At the r²SCAN+rVV10 level, Cs₂MoSe₄ (Pnma, #62) (temperature: 300 K) shows a median mean free path (MFP) of heat-conducting phonons of 9.6 nm, a median group velocity v_g of the heat carriers of 1.2 km s⁻¹ and a κ-weighted median phonon relaxation time of 7.0 ps.
At the r2SCAN level, BiTiSbO₆ (P312, #149) shows a number of 6s electrons per bismuth atom in filled states of 1.8, a mean energy of the filled bismuth 6s states measured from the valence band edge of -8.46 eV, a number of 6p electrons per bismuth atom in filled states of 1.2, a mean energy of the filled bismuth 6p states measured from the valence band edge of -4.35 eV, a number of 3d electrons per titanium atom in filled states of 1.9 and a mean energy of the filled titanium 3d states measured from the valence band edge of -3.79 eV.
At the r2SCAN level, CuMnVS4 (Imma) shows a bulk modulus K of 93 GPa.
At the HSE06 level, a CdZn₃Se₄(001) slab (Amm2, #38) (terminated by a half layer of Zn over 2 Se, from the bulk band edges) shows a surface electron affinity χ of 3.77 eV.
At the r²SCAN+rVV10 with HSE06 band edges level, the SnS₂/GaS vdW heterojunction (remark: this method failed a lab check: barrier for holes) shows a valence-band offset (bottom layer minus the top layer) of 0.569 eV.
According to r²SCAN+rVV10 with HSE06 band edges, R3m MoS2(0001) on Pc Ag2ZnSiS4(010) has a valence-band offset (film minus the substrate) of 1.03 eV and a conduction-band offset (film minus the substrate) of -0.54 eV.
At the MS2 level, L12 ZrRh3 (Pm-3m) shows a cell volume per atom of 15.0 A^3/atom. Measurements on it find a volume of 15.14 Å³/atom (diffraction).
According to r2SCAN, CsLiMo₃O₁₀ (Pnma, #62) has a modulus of the lithium nuclear quadrupole coupling e²Qq/h of 0.145 MHz and a highest-frequency Li NQR line of 0.074 MHz.
According to r²SCAN with HSE06 band edges, Si_Al in ScAlO₃ perovskite (remark: further charges may be stable) has a (+/0) level relative to the valence band maximum of 5.73 eV and a (+/0) level's depth below the conduction band minimum of 0.84 eV.
According to PBEsol, a WRe₂N(0001) slab (P6̄m2, #187) has a surface energy per unit area of 1.82 J/m^2.
According to r²SCAN+rVV10 shifted to the HSE06 gap, LaGaSe2 (Cm) has a static index of refraction (electronic only) of 3.34, an electronic part of the relative permittivity (ε_el) of 11.2, an optical constant n at 589 nm of 4.28, a long-wavelength birefringence of 0.331, a birefringence at 589 nm of 0.390 and a direct absorption onset at α = 1 μm⁻¹ of 1.56 eV.
At the r²SCAN+rVV10 with HSE06 band edges level, the trigonal MgBr₂(0001)/orthorhombic Na₂PtO₂(001) interface shows a valence-band offset (film minus the substrate) of -4.29 eV and a conduction-band offset (film minus the substrate) of -2.02 eV.